rubidium lithium iridium fluoride (RbLiIrF6) (P312) | PBEsol+SOC | net magnetization 0.05 μB/atom
Pd-Au-In compound Pd2AuIn4 (C2/m) | HSE06 | calculated E_gap 0.00 eV
hafnium beryllium silicide (HfBeSi) (P6_3/mmc) | r²SCAN | volume 14.0 Å^3/atom
B2 YZn (Pm-3m) | r²SCAN | TCR at room temperature 0.35 % per K | resistivity ρ at T = 77 K 7.2 μΩ-cm | ρ_wire (8 nm, 300 K, best of three axes) 52 μΩ-cm | current-weighted electron mean free path at room temperature 3.1 nm | Drude relaxation time at room temperature 6.2 fs | electronic contribution to the thermal conductivity at room temperature (Wiedemann–Franz law) 19 W/(m·K)
Ta-Au compound TaAu3 (I4/mmm) | HSE06 | calculated E_gap 0.00 eV
Co6OF11 (Cm) | r2SCAN+U | E_f -2.23 eV per atom
antifluorite Na2Se (Fm-3m), point defect Se_i, in the growth that favours it most | r2SCAN+rVV10 with HSE06 band edges (remark: further charges may be stable) | formation energy with the Fermi level at midgap 1.19 eV
Ca2Ru2BP2 (C2/m) | r²SCAN | Ru–B nearest-neighbor distance 1.93 angstrom | Ru–P nearest-neighbor distance 2.31 angstrom | Ca–B nearest-neighbor distance 2.73 angstrom
C2H5N3NaO4PS (P-1) | r2SCAN+rVV10 | stiffness coefficient c45 3.2 GPa | stiffness coefficient c46 -1.2 GPa | stiffness coefficient c56 0.4 GPa
rhodium iridium oxide (RhIrO4) (Cmmm) | r²SCAN | average Bader volume per Rh atom 11.1 Å3 | average Bader volume per Ir atom 11.6 Å3 | average Bader volume per O atom 10.1 Å3
zinc tin fluoride (ZnSnF6) (R-3) | r²SCAN | stiffness coefficient c15 -1.5 GPa
zinc niobium fluoride (ZnNbF6) (P-1) | r²SCAN | band gap pressure coefficient -102 meV/GPa | calculated dE_g/d ln V 1.56 eV | calculated a_V (lowest direct gap) 0.50 eV | logarithmic volume derivative of the magnetic moment 0.03 | bulk modulus −V(∂P/∂V) 15.3 GPa
scandium manganese phosphide (ScMn3P2) (C2/m) | r²SCAN | n(Sc 3d) per atom summed over filled states 2.0 | Sc 3d-band center vs. E_F (occupied states) -2.50 eV | n(Mn 3d) per atom summed over filled states 5.9 | Mn 3d-band center vs. E_F (occupied states) -2.41 eV | n(P 3p) per atom summed over filled states 3.9 | P 3p-band center vs. E_F (occupied states) -4.86 eV
copper fluoride (CuF3) (C2/m) | r2SCAN+rVV10 | energy above the hull (EAH) 59 meV per atom | crystal binding energy relative to isolated atoms 3.34 eV per atom | density 4.24 g/cm3
lithium holmium sulfide (LiHoS2) (R-3m) | r²SCAN | static k value 18.4
Y-Hf compound YHf5 (P-62m) | r²SCAN | reflectance at 450 nm 57 % | reflectance at 550 nm 55 % | reflectance at 633 nm 54 % | reflectance at 650 nm 53 %
P63mc ZnS(10-10) [4H polytype] on I4/mcm SrS2(100) | r2SCAN+rVV10 with HSE06 band edges | valence-band offset (ZnS minus SrS2) -1.37 eV | conduction-band offset (ZnS minus SrS2) -0.31 eV
FeVSbO6 (P4_2nm) | r2SCAN+U | u_rms,∥c(O, 298 K) 0.063 angstrom | rms vibrational amplitude of oxygen in a direction perpendicular to c at 298 K 0.073 angstrom
Zr-Co-Ga compound Zr3CoGa (C2/m) | r²SCAN | volume 19.3 Å^3/atom
CaNb2O3(PO4)2 (C2/c), at 300 K | r²SCAN | 3rd-order/2nd-order force ratio in percent for thermal displacements with classical statistics 13 | Γ_4ph as a percentage of Γ_total for heat-carrying phonons 11 | coherence contribution to lattice thermal conductivity in percent 24
Ca-Mg-Pt-Sn compound Ca2Mg3Pt2Sn (Cm) | r²SCAN | total DOS at the Fermi energy calculated with SOC 0.41 per eV per atom
Ba2WO3F4 (Cc), F on O's site, site 4a at 0.06 0.41 0.18 | r2SCAN with HSE06 band edges | E(0/+1) - E_VBM 3.88 eV | E(-1/0) - E_VBM 4.98 eV
ordered Hf1.5Zr0.5CrMn3 (R3m) | SevenNet-0 (machine-learned potential) | E_f -0.24 eV per atom
glassy Al29Si4.6Zr4.6O61.8 | r2SCAN+rVV10 (remark: a learned potential made the glass) | harmonic phonon specific heat at 500 K 0.895 J/(g K) | harmonic phonon specific heat at 600 K 0.943 J/(g K)
LiGaGe2Se6 (Cc) | r2SCAN, on the structure from HSEsol, of the electrons alone, at long wavelengths | index of refraction computed with r²SCAN 2.447 | r2SCAN birefringence 0.120
mullite-type Bi2Fe4O9 | r2SCAN+U | main component V_zz of the EFG tensor at Bi -55.2 ×10²¹ V/m² | EFG asymmetry (Bi) 0.04 | magnitude of C_Q(Bi) 563 MHz | maximum bismuth nuclear quadrupole resonance (NQR) frequency 93.8 MHz
C8H9CuF8N4Sb (P4/nmm) | r2SCAN+rVV10 | net magnetization 0.00 μB/atom
titanium nickel ruthenium boride (Ti9Ni2Ru18B8) (P4/mbm) | r²SCAN | n(Ti 3d) per atom summed over filled states 2.7 | Ti 3d-band center vs. E_F (occupied states) -2.24 eV | n(Ni 3d) per atom summed over filled states 8.6 | Ni 3d-band center vs. E_F (occupied states) -2.27 eV | n(Ru 4d) per atom summed over filled states 7.3 | Ru 4d-band center vs. E_F (occupied states) -2.88 eV
RbPuTeBr2 (Cmcm) | r2SCAN+rVV10 shifted to the HSE06 gap | calculated energy difference ΔE (absorption onset minus band gap) 0.00 eV | optical absorption edge at 10 μm⁻¹ (direct transitions only) 1.24 eV | α_dir(589 nm) 4.7 per μm | maximum theoretical PV efficiency for a 0.5-micrometer-thick absorber (direct absorption only) 33.3 %
Y2Se2S (Immm) | r2SCAN+rVV10 | one-dimensional r.m.s. amplitude of vibration of yttrium atoms at 0 K 0.040 angstrom | one-dimensional r.m.s. amplitude of vibration of selenium atoms at 0 K 0.042 angstrom | one-dimensional r.m.s. amplitude of vibration of sulfur atoms at 0 K 0.057 angstrom
Y3NiIn3Ga2 (P-62m) | r²SCAN | stiffness coefficient c11 153 GPa | stiffness coefficient c12 43.7 GPa | stiffness coefficient c13 54.4 GPa | stiffness coefficient c33 140 GPa | stiffness coefficient c44 76.0 GPa
A15 Nb3Ge | vdW-DF2 | longitudinal sound speed c_l 5.13 km s⁻¹ | transverse elastic wave velocity 2.35 km s⁻¹ | Debye temperature 299 K [expt.: longitudinal speed of sound 5.78 km/s (300 K), transverse speed of sound 2.9 km/s (300 K), Debye temperature 302 K (calorimetric, low-temperature specific heat)]